Simulation summary

## WC-type hafnium monosulfide
HSE06 results
calculated energy gap: 0.00 eV

## tantalum(V) oxide in Cmmm, no. 65, at a pressure of 9 GPa
DD-r²SCANH results
calculated energy gap: 4.48 eV
measured: Ta2O5 (Amm2) at ambient pressure: band gap 4.0 eV (powder, diffuse reflectance)

## Ta₂Se₃S in P-6m2, no. 187
HSE06 results
calculated energy gap: 0.00 eV

## BaSrNCl in R-3m, no. 166
HSE06 results
calculated energy gap: 2.36 eV

## Pb2TiF8 in C2/m
r²SCAN results
calculated energy gap: 3.51 eV

## Cs₂Ba₃(P₂O₇)₂ in P2₁2₁2₁, no. 19, at the r2SCAN geometry
CAM-B3LYP results
calculated energy gap: 9.67 eV

## Zn₃Cu in Pmmm, no. 47
r²SCAN results
calculated energy gap: 0.00 eV

## SrBi2HfO6 in R3, at 6 GPa
PBEsol results
calculated energy gap: 2.99 eV

## AgCuAl₂S₄ in I-42m, no. 121, biaxially strained by +1.5% in the (001) plane
HSE06 results
calculated energy gap: 2.52 eV

## Cs3PO4 in Pnma
HSE06 results
calculated energy gap: 5.19 eV

## Y₇LuC₃N in R3m, no. 160, at a pressure of 4.5 GPa
PBEsol results
calculated energy gap: 0.00 eV

## Sr₆Pd₂Au in P-31m, no. 162
r²SCAN results
calculated energy gap: 0.00 eV